Computed values

When the (010) face of YRhAl2 [Cmcm] is calculated with RPBE, the adsorption energy of N by RPBE is -1.39 eV.
When beryllium-doped BAs with a dopant concentration of 10^19.75 cm⁻³, grown at 900 °C and anion share 1 is calculated with r²SCAN (remark: in holes, at the solubility limit), the log10 of the doping limit per cm³ is 19.52.
When TlAlS2 [C2/c] is calculated with DFT (r2SCAN), the density is 4.78 g/cm³, the energy above competing phases is 28 meV/atom and the cohesive energy is 3.92 eV/atom.
We ran DFT (r2SCAN) on GdYAc2O6 [P21/c] (remark: the magnetic order is undecided) and found that its magnetic moment is 0.70 μB/atom.
When HfPdGa [P-62c] is calculated with DFT (PBE), the density is 11.27 g/cm³, the energy above competing phases is -51 meV/atom, the cohesive energy is 4.96 eV/atom and the states at Fermi level is 0.38 per eV per atom.
We ran DFT (PBE) on Hf2TiC3 [P-3m1] (same cell size and shape as Ta2TiC3) and found that its density of states within about 0.2 eV of the Fermi level is 0.141 states/eV per atom.
When TlLaOSe [P2_1/m] is calculated with r²SCAN+rVV10, the formation energy is -2.27 eV/atom.
We ran DFT (PBEsol) on TaWMoAl [F-43m] and found that its density is 12.83 g/cm³, its mean distance to the nearest neighbour is 2.737 Å, its lattice constant a is 6.320 Å and its mean distance from the Ta site to its 8 nearest neighbours is 2.737 Å.
We ran DFT (r2SCAN) on La4BC5 [Cmmm] and found that its volume is 17.1 Å³/atom.
We ran DFT (r2SCAN) on rock-salt titanium nitride [Fm-3m] (uniaxial strain ∥ [111]: +2%, transverse dimensions constant) and found that its resistivity times mean free path, ρλ (in the basal plane) is 5.972 10⁻¹⁶ Ω m², its resistivity times mean free path, ρλ (along c) is 6.321 10⁻¹⁶ Ω m², its energy relative to the unstrained cell is 6.125 meV/atom and its uniaxial stress, positive in tension is 10.36 GPa.
When antifluorite potassium selenide is calculated with DFT (r2SCAN), the theoretical band gap is 2.54 eV.
We ran DFT (r2SCAN) on CdCrO3(SO4) [P-1] and found that its bulk modulus is 14 GPa.
When AlV(BO3)2 [R-3] is calculated with DFT (PBE), the formation energy is -2.48 eV/atom.
When a two-dimensional (2D) nanosheet of alpha-germanium monosulfide (2L) is calculated with DFT (LDA), the cleavage energy is 0.59 J/m2.
We ran DFT (r2SCAN) on ordered Zr0.75Ti0.25N [Pm-3m] and found that its formation energy is -1.90 eV/atom.
We ran DFT (PBE) on Gd2Hf3O9 [P1] and found that its density is 9.22 g/cm³, its energy above competing phases is 45 meV/atom and its cohesive energy is 7.34 eV/atom.
We ran a model fitted to full electron-phonon transport (PBEsol, on bands fitted to HSE06's, with spin-orbit coupling) on K3Au3Sb2 [R-3m] (carriers: electrons) and found that its best power factor with electrons, as a mean over directions, by a model fitted to full matrix elements is 12 μW/(cm K²).
We ran DFT (r2SCAN) on LaLiSi3 [I4mm] (same cell size and shape as LaRhSi3) and found that its resistivity times mean free path, ρλ (along c) is 58.63 10⁻¹⁶ Ω m².
When BiCuF6 [R-3] (double counting: following, kelvin: 600) is calculated with PBEsol+DMFT at 600 K, the magnetic ions' share of the states at the poorer edge of the gap by DMFT, taken as 0 if there is no gap or a wide band sets it is 3 %.
When LiIrAl2 [Fm-3m] is calculated with DFT (LDA), the formation energy is -0.73 eV/atom.
We ran DFT (LDA) on LuPd2Si2 [I4/mmm] and found that its volume is 15.9 Å³/atom.
When TaZr2TiN4 [P4/mmm] is calculated with DFT (PBEsol), the density is 8.915 g/cm³, the mean distance to the nearest neighbour is 2.216 Å, the lattice constant a is 4.431 Å, the lattice constant c is 4.433 Å and the mean distance from the Ta site to its 6 nearest neighbours is 2.216 Å.
We ran DFT (r2SCAN) on Pb2WO5 [C2/c] and found that its volume is 14.7 Å³/atom.
When TaGeC2 [R3m] is calculated with PET-OMat-S (machine-learned potential), the lowest optical phonon at the zone centre (negative if imaginary) is 99.34 cm⁻¹.
We ran DFT (r2SCAN) on IrNb3S6 [P6_322] and found that its theoretical band gap is 0.00 eV.
We ran DFT (PBEsol) on Zr3Hg [Pm-3n] and found that its volume is 21.0 Å³/atom. As measured, it has a volume of 21.48 Å³/atom (diffraction).
When Sn2ClF3 [Cmcm] is calculated with r²SCAN+rVV10, the density is 4.58 g/cm³, the energy above competing phases is 40 meV/atom and the cohesive energy is 3.94 eV/atom.
When rubidium niobate (RbNbO3) [R3m] is calculated with DFT (r2SCAN), the volume is 13.7 Å³/atom. As measured, RbNbO3 (P-1) has a volume of 17.24 Å³/atom (diffraction).
We ran DFT (r2SCAN) on ScPt4Al [I4/mmm] and found that its bulk modulus is 212 GPa.
When hexagonal lanthanum oxysulfide is calculated with DFT (r2SCAN), the lattice constant a is 4.054 Å, the lattice constant c is 6.955 Å, the density is 5.734 g/cm³ and the mean distance to the nearest neighbour is 2.541 Å. As measured, it has a = 4.051, c = 6.943 Å (hexagonal) and a density of 5.87 g/cm³ (293 K).
When B2NAs [P-4m2] is calculated with DFT (LDA), the formation energy is -0.24 eV/atom.
We ran r²SCAN+rVV10 on K2PdAs2 [Cmcm] and found that its magnetic moment is 0.00 μB/atom.